CaGa$_{2}$IrRh (I-4m2) was studied in DFT (r2SCAN), where its unscreened plasma energy of free electrons equals 2.92 eV, its least unscreened plasma energy over polarisations equals 2.20 eV, its lowest plasmon equals 13.66 eV, its plasmonic quality −ε1/ε2 at 633 nm equals 0.12, its sunlight absorbed by an opaque piece equals 42 % and its daylight through a 10 nm film equals 26 %.

Within hybrid DFT (HSE06), a H–Ag defect pair (H$_\text{i}$–Ag$_\text{Si}$) in Si is found to have a net spin moment (charge +1) of 1 μB and a net spin moment (charge -1) of 1 μB.

Gd3ONTe2 (Pnma) was studied in hybrid DFT (HSE06), where its calculated least direct gap equals 1.69 eV and its calculated band gap with spin-orbit coupling equals 1.62 eV.

Within hybrid DFT (HSE06), As-site C in As$_{2}$BaGe$_{2}$ (P4$_{2}$mc) is found to have a transition level above valence band (0/-1) of 0.00 eV and a transition level below conduction band (0/-1) of 0.70 eV.

RuSn$_{2}$Th$_{6}$ (P-62m) was studied in DFT (r2SCAN), where its interband ε2 (3 eV) equals 14 and its interband ε2 (5 eV) equals 7.3.

Within DFT (r2SCAN), Au$_{4}$MgSr$_{2}$Zn$_{3}$ (P-4m2) is found to have a colour CIELAB (L*) of 89, a colour CIELAB (a*) of -2, a colour CIELAB (b*) of 3 and a colour CIELAB (C*) of 4.

Within DFT (r2SCAN), HfNi$_{9}$Ti$_{2}$ (P4/mmm) is found to have a states at Fermi level with spin-orbit coupling of 0.16 per eV per atom and a cohesive energy with spin-orbit coupling of 5.15 eV/atom.

PdAu8Al2 (C2/m) was studied in DFT (r2SCAN), where its interband ε2 (3 eV) equals 8.2 and its interband ε2 (5 eV) equals 5.4.

Within DFT (r2SCAN), Co$_{4}$MgSc (F-43m) is found to have an absorption of a small sphere in water (400 to 700 nm) of 17 μm²/μm³ and an absorption of a small sphere in water (700 to 1350 nm) of 3.8 μm²/μm³.

GaInO$_{7}$Zn$_{4}$ (P6$_{3}$/mmc) (-1.2% biaxial strain in the (0001) plane) was studied in DFT (r2SCAN), where its static dielectric constant equals 10.0.

the Al$_{9}$CaNi (10-11) surface (P6$_{3}$/mmc) (outermost layer Al, subsurface Al and 4 Al) was studied in DFT (r2SCAN), where its work function equals 4.17 eV.

Within hybrid DFT (HSE06), AuCl$_{8}$Cu$_{2}$Na (P2/m) is found to have a calculated band gap of 2.52 eV.

α-ClNZr (Pmmn) was studied in PET-OMAD-S+D3(BJ) (machine-learned potential), where its volume equals 18.4 Å³ per atom. Measurements on ClNZr (R-3m) find a volume of 17.29 Å³/atom (diffraction).

InSSeZr (R3m) was studied in DFT (LDA), where its density of states within about 0.2 eV of the Fermi level equals 0.449 states/eV per atom and its mean Fermi velocity equals 4.524 10⁵ m/s.

IO2F (Cc) was studied in DFT (LDA) (remark: doubtful: it relaxed to a cell whose proportions differ from the given one's by over 8%), where its lowest optical phonon at the zone centre (negative if imaginary) equals 72.42 cm⁻¹.

Within DFT-PBEsol, Bi$_{2}$PZr$_{3}$ (Cmcm) is found to have a lowest optical phonon at the zone centre (negative if imaginary) of 42.80 cm⁻¹.

CLaMn$_{2}$ScSi$_{2}$ (Cm) was studied in DFT (r2SCAN), where its field gradient Vzz (La) equals 3.99 ×10²¹ V/m², its field gradient's asymmetry (La) equals 0.76, its quadrupole coupling size (La) equals 19.9 MHz, its highest NQR line (La) equals 4.00 MHz, its field gradient Vzz (Sc) equals -2.09 ×10²¹ V/m² and its field gradient's asymmetry (Sc) equals 0.50.

wurtzite-derived N$_{2}$SiZn was studied in DFT (r2SCAN), where its elastic constant (C11) equals 394 GPa, its elastic constant (C12) equals 146 GPa, its elastic constant (C13) equals 94.7 GPa, its elastic constant (C22) equals 374 GPa, its elastic constant (C23) equals 114 GPa and its elastic constant (C33) equals 452 GPa.

Fe$_{7}$Ga (I4/mmm) was studied in DFT (r2SCAN), where its volume equals 11.8 Å³ per atom.

Ca3Cu2Au4 (C2/m) was studied in DFT (r2SCAN), where its mean Bader basin volume (Ca) equals 13.8 Å³, its mean Bader basin volume (Cu) equals 17.0 Å³ and its mean Bader basin volume (Au) equals 28.9 Å³.

Within BEEF-vdW, AlGeNa (P4/nmm) is found to have a calculated band gap of 0.00 eV.

Within HSE06+SOC, free holes in AlMgS$_{7}$Y$_{3}$ (P6$_{3}$) is found to have a Seebeck coefficient at 900 K (doping 1e+18 per cm³) of 679 μV/K, a Seebeck coefficient at 900 K (doping 1e+19 per cm³) of 481 μV/K, a Seebeck coefficient at 900 K (doping 1e+20 per cm³) of 287 μV/K and a Seebeck coefficient at 900 K (doping 1e+21 per cm³) of 113 μV/K.

Ge$_{3}$Ti$_{5}$ (P6$_{3}$/mcm) was studied in DFT (r2SCAN) (remark: without LO-TO splitting), where its highest zone-center phonon equals 378 cm⁻¹.

A neutral Pd vacancy in SrPd5 (P6/mmm) was studied in DFT (r2SCAN), where its change of the net moment by a vacancy equals 0.00 μB.

C$_{15}$H$_{15}$F$_{2}$N$_{3}$O$_{4}$S (P-1) was studied in r2SCAN+rVV10, where its energy above hull equals 330 meV/atom, its cohesive energy equals 4.81 eV/atom and its density equals 1.59 g/cm³.

Y3Cu6Sn5 (Immm) was studied in DFT (r2SCAN), where its volume equals 19.3 Å³ per atom.

Within r2SCAN+SOC, free holes in ClLiO$_{4}$ (Pnma) is found to have a Seebeck coefficient at 900 K (doping 1e+18 per cm³) of 834 μV/K, a Seebeck coefficient at 900 K (doping 1e+19 per cm³) of 635 μV/K, a Seebeck coefficient at 900 K (doping 1e+20 per cm³) of 437 μV/K and a Seebeck coefficient at 900 K (doping 1e+21 per cm³) of 240 μV/K.

Within r2SCAN+rVV10, the AlAuSe$_{2}$ (100) surface (P4$_{2}$/m) (outermost layer a half layer of Au, subsurface Se) is found to have a surface energy of 0.29 J/m².

Within DFT (r2SCAN), Pt$_{9}$ScSn$_{2}$ (P4/mmm) is found to have a colour CIELAB (L*) of 83, a colour CIELAB (a*) of -3, a colour CIELAB (b*) of 1 and a colour CIELAB (C*) of 3.

Within rSCAN, AuCaGaLa (F-43m) (remark: doubtful: it includes the strain energy of another functional's geometry) is found to have a formation energy of -0.71 eV per atom.

N$_{2}$ScY (Pmmn) was studied in DFT (r2SCAN), where its volume equals 13.1 Å³ per atom.

Within MACE-MPA-0 (machine-learned potential), Al$_{2}$Bi$_{3}$In$_{3}$P$_{2}$ (R3m) (remark: without LO-TO splitting) is found to have a highest zone-center phonon of 310 cm⁻¹.